DFT results

At the hybrid DFT (HSE06) level, the (110) facet of Pt4PdCu4 [I4/mmm] (thickness t = 11.3 Å) shows a theoretical bandgap energy of 0.0 eV.
According to hybrid DFT (HSE06), CsRb5BaSi8O20 [Pm] has a theoretical bandgap energy of 5.9 eV.
At the hybrid DFT (HSE06) level, C8H8Br2O2 [P2_1/c] shows a theoretical bandgap energy of 4.1 eV.
According to r2SCAN+rVV10, Fr2NaTlI6 [Fm-3m] has a theoretical bandgap energy of 0.2 eV.
At the hybrid DFT (HSE06) level, Tl3PuF7 [Cm] shows a theoretical bandgap energy of 3.1 eV.
At the r2SCANh level, NaBiTi2O2F8 [C2] shows a theoretical bandgap energy of 4.6 eV.
At the hybrid DFT (HSE06) level, KRa4F10 [I4/m] shows a theoretical bandgap energy of 0.0 eV.
At the r2SCAN+U level, SrVO3 [P4/mbm] shows a theoretical bandgap energy of 0.2 eV.
Experimentally, MoO3 (orthorhombic alpha-MoO3, Pnma) has a band gap of 3.2 eV. According to hybrid DFT (HSE06), MoO3 [Pmc21] has a theoretical bandgap energy of 2.7 eV.
In the lab, WO3 (P21/c) shows a band gap of 2.8 eV (n-type). According to hybrid DFT (HSE06), WO3 [R3c] has a theoretical bandgap energy of 3.5 eV.
According to HISS+SOC, the (100) facet of CaRhSiN [P4/nmm] (thickness t = 3.9 Å) has a theoretical bandgap energy of 0.4 eV.
According to evGW0@PBEsol, K2CdTiO4 [I-4] (+1.12% shear strain between [001] and [110]) has a theoretical bandgap energy of 4.8 eV.
According to hybrid DFT (HSE06), Ga2TeS2 [Cc] has a theoretical bandgap energy of 2.7 eV.
At the hybrid DFT (HSE06) level, Sr6Al7O16 [I-43d] shows a theoretical bandgap energy of 0.0 eV.
At the TM level, HfNbSi [Ima2] shows a theoretical bandgap energy of 0.0 eV.
At the DFT (r2SCAN) level, TaCrNiB2 [Imm2] shows a theoretical bandgap energy of 0.0 eV.
In the lab, CaAlSiN3 (orthorhombic, Cmc21) shows a band gap of 4.91 eV. At the LC-ωPBE level, CaAlSiN3 [Cc] (structure relaxed at the r²SCAN level) shows a theoretical bandgap energy of 10.1 eV.
According to HSE06+D3(BJ), BiSb3STe5 [Pm] (+2.4% [001] uniaxial strain) has a theoretical bandgap energy of 0.7 eV.
According to hybrid DFT (HSE06), SrSn3S4 [Pm] has a theoretical bandgap energy of 1.6 eV.
When unstrained BN (hexagonal, P63/mmc) is measured, the band gap is 6.4 eV (approximate). At the GFN1-xTB (tight binding) level, hexagonal BN (-2.4% [1-100] uniaxial strain) shows a theoretical bandgap energy of 3.4 eV.
At the hybrid DFT (HSE06) level, C24H30N8O6S2 [P-1] shows a theoretical bandgap energy of 2.4 eV.
According to hybrid DFT (HSE06), Ag3Sb4F24 [I-43d] has a theoretical bandgap energy of 0.0 eV.
At the hybrid DFT (HSE06) level, Nb3W2Mo [P2/m] (+2.25% [001] uniaxial strain) shows a theoretical bandgap energy of 0.0 eV.
At the r2SCAN+rVV10 level, CsNaZnCl4 [P2_1/m] shows a theoretical bandgap energy of 5.2 eV.